At the PBEsol+DMFT level, ZrVS3Se (P3m1, trigonal) shows an electronic heat capacity coefficient of 34.320 mJ/(mol K²). At the r2SCAN+rVV10 level, Ba4PtSBr2 (P2/m, monoclinic) shows a ΔE_hull of 31 meV atom⁻¹, an energy of cohesion of 4.43 eV per atom, a density of states at the Fermi level of 0.38 per eV per atom, an unrenormalized Sommerfeld coefficient γ_0 of 7.12 mJ/(mol K²), a D_calc of 5.48 g/cm^3 and a heat of formation with spin-orbit effects included of -1.784 eV per atom. According to r2SCAN+rVV10, NaSnP (P63mc, hexagonal) has a C_V at 50 K of 26.1 J/(mol K), a C_V at 100 K of 47.7 J/(mol K), a C_V at 200 K of 64.8 J/(mol K), a C_V at 298 K of 69.9 J/(mol K), a C_V at 600 K of 73.5 J/(mol K) and a C_V at 1000 K of 74.4 J/(mol K). According to r²SCAN, AgZnGa (C2/m, monoclinic) has a ΔE_hull of 84 meV atom⁻¹, an energy of cohesion of 2.34 eV per atom, a density of states at the Fermi level of 0.29 per eV per atom, an unrenormalized Sommerfeld coefficient γ_0 of 2.04 mJ/(mol K²) and a D_calc of 7.83 g/cm^3. According to r²SCAN, RbPdNp2S4 (Cmcm, orthorhombic) has a ΔE_hull of 7 meV atom⁻¹, an energy of cohesion of 4.90 eV per atom, a density of states at the Fermi level of 0.21 per eV per atom, an unrenormalized Sommerfeld coefficient γ_0 of 3.92 mJ/(mol K²), a D_calc of 6.67 g/cm^3 and a heat of formation with spin-orbit effects included of -1.686 eV per atom. When NiSi (Pnma) is measured, the Sommerfeld coefficient is 1.73 mJ/(mol K²) and the density is 5.927 g/cm³ (X-ray). According to r²SCAN, B20 nickel monosilicide (NiSi) has a ΔE_hull of 108 meV atom⁻¹, an energy of cohesion of 5.03 eV per atom, a density of states at the Fermi level of 0.30 per eV per atom, an unrenormalized Sommerfeld coefficient γ_0 of 1.44 mJ/(mol K²) and a D_calc of 6.48 g/cm^3. According to r²SCAN, LaNb6Sn6 (P6/mmm) has a ΔE_hull of 0.0 meV atom⁻¹, an energy of cohesion of 5.13 eV per atom, a density of states at the Fermi level of 0.25 per eV per atom, an unrenormalized Sommerfeld coefficient γ_0 of 7.8 mJ/(mol K²), a D_calc of 8.27 g/cm^3 and a heat of formation with spin-orbit effects included of -0.358 eV per atom. According to r²SCAN, strontium lanthanum gallate (SrLaGaO4) (I4mm, tetragonal) has a phonon entropy at 50 K of 11.9 J/(mol K), a phonon entropy at 100 K of 45.5 J/(mol K), a phonon entropy at 200 K of 112.7 J/(mol K), a phonon entropy at 298 K of 166.6 J/(mol K), a phonon entropy at 600 K of 276.5 J/(mol K) and a phonon entropy at 1000 K of 362.6 J/(mol K). At the r²SCAN level, CrPd6Te2 (I4mm, tetragonal) shows a ΔE_hull of 25 meV atom⁻¹, an energy of cohesion of 3.89 eV per atom, a density of states at the Fermi level of 0.77 per eV per atom, an unrenormalized Sommerfeld coefficient γ_0 of 16.38 mJ/(mol K²), a D_calc of 9.51 g/cm^3 and a heat of formation with spin-orbit effects included of -0.260 eV per atom. According to r²SCAN, Zr2CoNi6 (C2/m) has a ΔE_hull of 35 meV atom⁻¹, an energy of cohesion of 5.25 eV per atom, a density of states at the Fermi level of 0.82 per eV per atom, an unrenormalized Sommerfeld coefficient γ_0 of 17.37 mJ/(mol K²) and a D_calc of 8.62 g/cm^3. According to PET-MAD, harmonic, on a structure that the potential relaxed and DFT didn't, AgAu5Se3 (Imma, orthorhombic) has a MLIP ratio of the top to the bottom of the first phonon gap (1 if gapless) of 1, a zero-point energy from a machine-learned potential of 20.8 meV atom⁻¹ and a MLIP vibrational entropy S_vib at 298 K of 402.3 J/(mol K). According to r²SCAN, MgPd12Bi3 (P4/mmm, tetragonal) has a ΔE_hull of 3 meV atom⁻¹, an energy of cohesion of 3.92 eV per atom, a density of states at the Fermi level of 0.25 per eV per atom, an unrenormalized Sommerfeld coefficient γ_0 of 9.4 mJ/(mol K²), a D_calc of 11.97 g/cm^3 and a heat of formation with spin-orbit effects included of -0.265 eV per atom.